| formula | space group | case | theory | remark | ΔE_f [eV/atom] | measured |
|---|---|---|---|---|---|---|
| Ga4PAsSb2 | I-4 | - | r2SCAN+D3(BJ) | doubtful: it includes the strain energy of another functional's geometry | -0.32 | - |
| monoclinic SrMnCl4 (strontium manganese chloride) | P2/m, no. 10 | - | PBEsol | doubtful: it includes the strain energy of another functional's geometry | -1.72 | - |
| monoclinic Li4InSbO6 | C2, no. 5 | - | r²SCAN | - | -2.00 | - |
| monoclinic CdGe2O2Br2 | C2/m, no. 12 | - | r2SCAN+rVV10 | - | -1.13 | - |
| monoclinic ScHf3Ni4 intermetallic | Pm, no. 6 | - | r²SCAN | - | -0.48 | - |
| trigonal Mo2SnS6 (molybdenum tin sulfide) | P-3m1, no. 164 | - | r2SCAN+rVV10 | - | -0.63 | - |
| Ni3Sn2Si2 | P21/m | - | r²SCAN | - | -0.25 | - |
| rhombohedral CdSc4Ir2 intermetallic | R-3m, no. 166 | - | rMS-RPBEl | - | -0.65 | - |
| hexagonal Sc2PdSi3 (scandium palladium silicide) | P6/mmm, no. 191 | - | r²SCAN | - | -0.79 | - |
| Cs3As | P63cm | - | PBE+D3 | - | -0.30 | - |
| tetragonal Sr3Sc2O6 (strontium scandium oxide) | I4/mmm, no. 139 | - | r2SCAN+rVV10 | - | -3.44 | - |
| rhombohedral CaGa2Sb2O7 | R32, no. 155 | - | HSE06 | - | -1.87 | - |
| orthorhombic Ba4BiAsO8 | Cmmm, no. 65 | - | PBEsol | - | -2.23 | - |
| Ca2ThS4 | Cmmm | - | r2SCAN+D3(BJ)-ATM | - | -2.39 | - |
| LaY2ScP4 | Imma | Imma order with 46% unlike pairs | SG4 | doubtful: it includes the strain energy of another functional's geometry | -1.52 | - |
| monoclinic W4Pd5Pt3 intermetallic | C2, no. 5 | - | SOGGA | - | -0.24 | - |
| trigonal MnRh3In2 intermetallic | P-3m1, no. 164 | - | r²SCAN | - | -0.54 | - |
| tetragonal Ce2RuZn4 intermetallic | P4/nmm, no. 129 | - | r²SCAN | - | -0.42 | - |
| orthorhombic AgAuIn2 intermetallic | Pmc2_1, no. 26 | 1 + 1 superlattice | MS0 | doubtful: it includes the strain energy of another functional's geometry | -0.17 | - |
| hexagonal KBeSb (potassium beryllium antimonide) | P-6m2, no. 187 | - | PET-OMAD-S (machine-learned potential) | - | -0.23 | - |
| trigonal PdPtNi6 intermetallic | P-3m1, no. 164 | 2 + 2 superlattice | r²SCAN | - | 0.00 | - |
| hexagonal Al10As4S9 | P6_3, no. 173 | - | r2SCAN+rVV10 | - | -0.99 | - |
| cubic ZnS | - | - | r²SCAN | - | -0.98 | formation enthalpy -208.2 kJ/mol (sphalerite, 298 K) |
| orthorhombic MnPt3O8 (manganese platinum oxide) | Pmc2_1, no. 26 | - | HSE06 | - | -0.73 | - |
| hexagonal Co2Al5 intermetallic | P6_3/mmc, no. 194 | - | r²SCAN | - | -0.41 | formation enthalpy -290 kJ/mol (experimental value quoted from de Boer et al.) |
| monoclinic Ti2Sn2O7 (titanium tin oxide) | C2/m, no. 12 | - | HSE06 | doubtful: it includes the strain energy of another functional's geometry | -2.29 | - |
| monoclinic NiTa2Se6 (nickel tantalum selenide) | C2/m, no. 12 | - | optPBE-vdW | doubtful: it includes the strain energy of another functional's geometry | -0.64 | - |
| monoclinic SnCu3O4 (tin copper oxide) | Pc, no. 7 | - | r²SCAN | doubtful: it includes the strain energy of another functional's geometry | -0.83 | - |
| Ta4Ni2N | Fd-3m | - | r²SCAN | - | -0.68 | - |
| NbW4Si3C8 | P3m1 | - | PBEsol | - | 0.33 | - |
| monoclinic WAl4 intermetallic | Cm, no. 8 | - | r2SCAN+rVV10 | - | -0.14 | - |
| tetragonal K4Cu3Br10 (potassium copper bromide) | I4/mmm, no. 139 | - | r2SCAN+rVV10 | - | -1.13 | - |